First-principles data

formula	symmetry	case	experimental value	functional	remark	result
PbI2/InSe heterobilayer	-	-	-	r2SCAN+rVV10	-	interlayer binding energy 9.50 meV/Å^2; interlayer distance 3.63 Å; interface dipole energy -0.0603 eV
B4Fe2Mg	#71	-	-	r2SCAN	-	partial DOS of Fe 3d states at EF per eV and Fe atom 0.65; partial DOS of B 2p states at EF per eV and B atom 0.094
Hf3TiV8	Cm	-	-	r2SCAN	-	magnetic polarization J 0.24 T; spin polarization at the Fermi level -11 %
Tl3VSe4	I-43m	-	-	HSE06	-	calculated band gap 2.3 eV
strontium pyrotantalate	#63	holes	-	HSE06 with spin–orbit coupling	-	Seebeck coefficient (1e+18 cm⁻³ doping, 600 K) 759 uV/K; Seebeck coefficient (1e+19 cm⁻³ doping, 600 K) 561 uV/K; Seebeck coefficient (1e+20 cm⁻³ doping, 600 K) 364 uV/K; Seebeck coefficient (1e+21 cm⁻³ doping, 600 K) 180 uV/K
AlGaInP4Sb	#6	-	-	r2SCAN	-	volume 23 Å³/atom
C2H6BaN8O4	#15	mobile electrons	-	r2SCAN with spin–orbit coupling	-	Seebeck coefficient (1e+18 cm⁻³ doping, 900 K) -778 uV/K; Seebeck coefficient (1e+19 cm⁻³ doping, 900 K) -579 uV/K; Seebeck coefficient (1e+20 cm⁻³ doping, 900 K) -380 uV/K; Seebeck coefficient (1e+21 cm⁻³ doping, 900 K) -177 uV/K
Ac5O12Os2	#12	-	-	r2SCAN	-	formation energy relative to the convex hull 71 meV atom⁻¹; cohesive energy 6.40 eV per atom; mass density 9.07 g/cm³; ΔHf (incl. SOC) -2.823 eV per atom
Mn3TiO6	P1	-	-	r2SCAN+U	-	stiffness matrix element C45 -19.1 GPa; stiffness matrix element C46 -16.3 GPa; stiffness matrix element C56 -4.6 GPa
Cd2F9Fr3Na	#164	-	-	r2SCAN	-	spin contribution to the total magnetic moment with SOC 0.95 μB per formula unit
Sr3Ru2O7	Ccce	-	-	r2SCAN	-	vibrational free energy F_vib at T = 50 K 54 meV atom⁻¹; vibrational free energy F_vib at T = 100 K 52 meV atom⁻¹; vibrational free energy F_vib at T = 200 K 40 meV atom⁻¹; vibrational free energy F_vib at T = 298 K 20 meV atom⁻¹; vibrational free energy F_vib at T = 600 K -81 meV atom⁻¹; vibrational free energy F_vib at T = 1000 K -271 meV atom⁻¹
Fm-3m Ag(110) on F-43m BP(110), fit 2	-	-	-	r2SCAN+rVV10 with HSE06 band edges	this method failed a lab check: a barrier's change between two metals on one substrate	Schottky barrier to the conduction band 1.21 eV; Schottky barrier to the valence band 0.742 eV
Mg2Zn2SO3	Cm	-	-	PBEsol	doubtful	orientationally averaged electronic relative permittivity εr,∞ 4.501; n∞ (orientational average) 2.122
I3Li6N	#87	-	-	r2SCAN	-	formation energy relative to the convex hull 15 meV atom⁻¹; cohesive energy 2.82 eV per atom; mass density 3.36 g/cm³; ΔHf (incl. SOC) -1.007 eV per atom
AsSb2Te3Y6	#12	-	-	r2SCAN+rVV10	-	formation energy per atom -1.6 eV per atom
Cs2AgTaSe4	Fddd	-1% uniaxial strain along [010]	-	HSE06	-	calculated band gap 3.0 eV
titanium dioxide	-	interstitial Na diffusion, anatase, q=+1	-	RPA+ on r2SCAN's orbitals	this method missed its lab check	migration energy for three-dimensional diffusion 0.52 eV
La electrode on SiO2	-	-	-	r2SCAN with HSE06 band edges	a learned potential made the glass; doubtful	Schottky barrier to the valence band 6.01 eV
AgMgSe2	#123	-	-	r2SCAN	-	Ag 4d electron count per atom (filled states) 9.7; mean energy of the filled silver 4d states measured from the Fermi level -4.27 eV; Se 4p electron count per atom (filled states) 5.0; mean energy of the filled selenium 4p states measured from the Fermi level -2.82 eV
petedunnite (CaO6Si2Zn)	-	calculated at 300 K	-	r2SCAN	-	force from third-order IFCs as % of that from second-order IFCs at classical thermal displacements 14; 4ph percentage of the scattering rate of heat-carrying modes 9; coherence contribution to lattice thermal conductivity in percent 11
GdPt	#62	-	formation enthalpy -218.6 kJ/mol (powder, direct synthesis calorimetry)	rev-vdW-DF2	-	formation energy per atom -1.2 eV per atom
TiPdCuIn	F-43m	-	-	M06-SX	-	calculated band gap 0.0 eV
La12Ga9Ge11	Amm2	-	-	r2SCAN	-	partial DOS of La 5d states at EF per eV and La atom 0.53; partial DOS of La 4f states at EF per eV and La atom 0.072; partial DOS of Ga 4s states at EF per eV and Ga atom 0.017; partial DOS of Ga 4p states at EF per eV and Ga atom 0.24; partial DOS of Ge 4s states at EF per eV and Ge atom 0.007; partial DOS of Ge 4p states at EF per eV and Ge atom 0.17
Mg14VZr	#38	-	-	r2SCAN	-	partial DOS of Zr 4d states at EF per eV and Zr atom 1.45; partial DOS of V 3d states at EF per eV and V atom 0.68